Reported measurements

| compound | unit cell volume [Å³], experimental |
|---|---|
| TaIrGe (cubic half-Heusler (LiAlSi-type), F-43m, 12 atoms per cell, powder XRD) | 212.4 |
| Fe2CuS3 (Pnma, Z = 4, diffraction) | 446 |
| Y3Fe2(AlO4)3 (garnet, Ia-3d, 160 atoms per cell) | 1798 |
| In2Pd8Se (P4/mmm, 11 atoms per cell, powder diffraction) | 175.6 |
| VZn2IO7 (Pc, 22 atoms per cell, 293 K, diffraction) | 285.8 |
| KH (rocksalt, Fm-3m, 8 atoms per cell) | 185 |
| Li (bcc, Im-3m, 2 atoms per cell, 0 K) | 42.55 |
| C3H4O2 (P212121, Z = 8, 150 K, diffraction) | 601.9 |
| FeBiO3 (R3c, hexagonal axes, 30 atoms per cell, polycrystal, 300 K, time-of-flight neutron diffraction) | 373.2 |
| Bi7O5F11 (C2, 46 atoms per cell, 293 K, diffraction) | 683 |
| C4HClN (P-1, 28 atoms per cell, 296 K, diffraction) | 360.8 |
| Li2GeEuS4 (I-42m, Z = 2) | 329.6 |
| MnCN10H6 (P21/c, Z = 4, 290 K, diffraction) | 819.1 |
| Y5Ge4 (Pnma, 36 atoms per cell, 298 K, diffraction) | 865.4 |
| MnNi2Sn (Fm-3m, 16 atoms per cell, X-ray diffraction) | 221.8 |
| Tb2O3 (I213, Z = 16, diffraction) | 1225 |
| BaLi2Mg2Si2 (R-3m, hexagonal axes, 21 atoms per cell, 293 K, diffraction) | 472.8 |
| HfN (cubic, Fm-3m, 8 atoms per cell, powder) | 91.73 |
| YbPtGe2 (YIrGe2 type, orthorhombic, Immm, Z = 8, powder, Immm setting) | 611.7 |
| FeIn2S4 (spinel, Fd-3m, 56 atoms per cell, 298 K) | 1198 |
| CdCu3Ti4O12 (Im-3, 40 atoms per cell, ceramic) | 402.6 |
| KErTe2 (R-3m, hexagonal axes, Z = 3, diffraction) | 408.8 |
| TiH8C4NO10 (P6422, 72 atoms per cell, 298 K, diffraction) | 753.8 |
| Zn2TeCl2O3 (Pccn, 64 atoms per cell, 123 K, diffraction) | 1238 |
| Ar (fcc, Fm-3m, 4 atoms per cell, 50 K) | 154.7 |
| Po (Pm-3m, 1 atom, 283 K, diffraction) | 37.43 |
| Mg (hcp, P63/mmc, 2 atoms per cell) | 46.17 |
| KHoH2S2O9 (P21/c, Z = 4, 293 K, diffraction) | 746.2 |
| LiCa9MnP7O28 (R3c, hexagonal axes, Z = 6, diffraction) | 3448 |
| KDySe2O8 (Pna21, 96 atoms per cell, diffraction) | 1397 |
| La2Ni7 (hexagonal Ce2Ni7 type, P63/mmc, Z = 4, 300 K, powder X-ray diffraction) | 548.2 |
| Ni2MnGa (austenite, Fm-3m, 16 atoms per cell) | 193.1 |